{"formula": "orthorhombic Sc2Pt", "sg": "Pnma, no. 62", "xc": "r2SCAN", "ratio of absorption cross-section to particle volume for a small sphere suspended in water at wavelengths of 400 to 700 nm [μm²/μm³]": 19, "ratio of absorption cross-section to particle volume for a small sphere suspended in water at wavelengths of 700 to 1350 nm [μm²/μm³]": 6.4}
{"formula": "Cu2O(110) (Pn-3m) covered by ZnTe(110) (F-43m)", "xc": "r2SCAN+rVV10 with HSE06 band edges", "E_v(ZnTe) - E_v(Cu2O) [eV]": 0.04, "E_c(ZnTe) - E_c(Cu2O) [eV]": 0.12}
{"formula": "monoclinic YMgAg4", "sg": "C2/m, no. 12", "xc": "r2SCAN", "average Bader volume of Y [Å³]": 15.6, "average Bader volume of Mg [Å³]": 6.5, "average Bader volume of Ag [Å³]": 24.0}
{"formula": "TaAl3/4H-SiC(0001) Schottky contact", "xc": "r2SCAN", "specific interface energy γ_i [J m⁻²]": 1.69}
{"formula": "trigonal TlBiHgF6", "sg": "P-31c, no. 163", "xc": "r2SCAN", "EFG asymmetry (Tl)": 0.00, "zz component of the Bi electric-field-gradient tensor in its principal axis system [×10²¹ V/m²]": 12.3, "EFG asymmetry (Bi)": 0.00, "unsigned quadrupole coupling constant (QCC) of Bi [MHz]": 125, "highest-frequency Bi NQR line [MHz]": 20.9}
{"formula": "β-Al0.5Ga1.5O3/β-Al0.25In0.25Ga1.5O3 heterostructure, (010) orientation, at the in-plane lattice constant of β-Ga2O3", "xc": "a dielectric-dependent hybrid + spin-orbit coupling", "remark": "this method failed a lab check: barrier for holes", "E_v(β-Al0.5Ga1.5O3) - E_v(β-Al0.25In0.25Ga1.5O3) [eV]": 0.045}
{"formula": "tetragonal CaIrSn", "sg": "P4/nmm, no. 129", "xc": "optB86b-vdW", "remark": "doubtful: it includes the strain energy of another functional's geometry", "formation energy per atom [eV per atom]": -0.58}
{"formula": "orthorhombic BaInI3", "sg": "Pnma, no. 62", "xc": "an estimate of Ce³⁺'s light (PBEsol ΔSCF and a learned potential's force constants, scaled to measurement)", "estimated E_em (Ce³⁺, 5d→4f) [eV]": 3.16}
{"formula": "SmMg2H7", "sg": "P41212", "xc": "r2SCAN", "bulk modulus [GPa]": 70}
{"formula": "cubic Co2Pt2O7", "sg": "Fd-3m, no. 227", "xc": "r2SCAN+U", "magnetisation μ_0M [T]": 0.41, "spin polarization ratio at the Fermi level [%]": 100}
{"formula": "Ba5In4", "sg": "C2/m", "xc": "r2SCAN", "elastic stiffness constant C11 [GPa]": 28.9, "elastic stiffness constant C12 [GPa]": 23.1, "elastic stiffness constant C13 [GPa]": 5.9, "elastic stiffness constant C22 [GPa]": 43.9, "elastic stiffness constant C23 [GPa]": 9.1, "elastic stiffness constant C33 [GPa]": 41.7}
{"formula": "monoclinic C10H8I2N2Pd", "sg": "C2/c, no. 15", "xc": "r2SCAN+rVV10 shifted to the HSE06 gap", "calculated onset–gap separation (E_onset − E_gap) [eV]": 0.19, "E_onset (direct absorption, α = 10/μm) [eV]": 2.87, "direct absorption coefficient at 589 nm [per μm]": 0.00, "theoretical maximum power conversion efficiency of a 0.5 μm thick solar cell from direct absorption [%]": 8.3}
{"formula": "monoclinic Cs3KAg2Sb2", "sg": "Pm, no. 6", "xc": "PBEsol", "formation energy per atom [eV per atom]": -0.38}
{"formula": "rhombohedral CsCrF6", "sg": "R-3m, no. 166", "xc": "r2SCAN+U", "energy above hull (E_hull) [meV atom⁻¹]": 0.0, "density [g/cc]": 3.54}
{"formula": "monoclinic Cu2CdGeS4", "sg": "C2, no. 5", "xc": "PBEsol", "cell volume per atom [Å3/atom]": 19.5, "expt.": "Cu2CdGeS4 (Pmn21): volume 19.85 Å³/atom (diffraction)"}
{"formula": "orthorhombic Li2ScInTe4", "sg": "Fdd2, no. 43", "xc": "LDA", "remark": "doubtful: it includes the strain energy of another functional's geometry", "mixing enthalpy with respect to Pnnm LiScTe2 and Pnnm LiInTe2 [meV atom⁻¹]": 12.65}
{"formula": "orthorhombic Fe3Rh4Zn", "sg": "Pmmm, no. 47", "xc": "r2SCAN", "resistivity–mean free path product along the worst axis [×10⁻¹⁶ Ω m²]": 25.6, "charge-current spin polarization P_j [%]": 75}
{"formula": "monoclinic HfZr2Ni2Pd2P4", "sg": "Pm, no. 6", "xc": "HSE06", "calculated E_g (with SOC) [eV]": 0.00}
{"formula": "orthorhombic Sc3Ni4As4", "sg": "Immm, no. 71", "xc": "r2SCAN", "resistivity–mean free path product along the worst axis [×10⁻¹⁶ Ω m²]": 37.9}
{"formula": "Fe3Al2Si3", "sg": "P-4n2", "xc": "HSE06", "calculated band gap [eV]": 0.80, "expt.": "Fe3Al2Si3 (P-1): band gap 0.18 eV (polycrystal, Arrhenius plot of resistivity)"}
{"formula": "orthorhombic ErIrGe", "sg": "Pnma, no. 62", "xc": "r2SCAN", "germanium 4p occupation number per atom": 2.9, "centre of gravity of the occupied Ge 4p states with respect to the Fermi energy [eV]": -3.72}
{"formula": "tetragonal Mg3BeGa8Te16", "sg": "P-4, no. 81", "xc": "r2SCAN", "magnetic moment [μ_B/atom]": 0.00}
{"formula": "orthorhombic SrLaPt2Ge4", "sg": "Amm2, no. 38", "xc": "r2SCAN", "lanthanum 5d occupation number per atom": 2.1, "centre of gravity of the occupied La 5d states with respect to the Fermi energy [eV]": -2.63, "lanthanum 4f occupation number per atom": 0.2, "centre of gravity of the occupied La 4f states with respect to the Fermi energy [eV]": -1.87, "platinum 5d occupation number per atom": 9.0, "centre of gravity of the occupied Pt 5d states with respect to the Fermi energy [eV]": -4.05}
{"formula": "ZrNbO4", "sg": "C2/m", "case": "(001) surface, ending in O over NbO2, from the bulk band edges", "xc": "r2SCAN", "valence band maximum below the vacuum level [eV]": 3.09}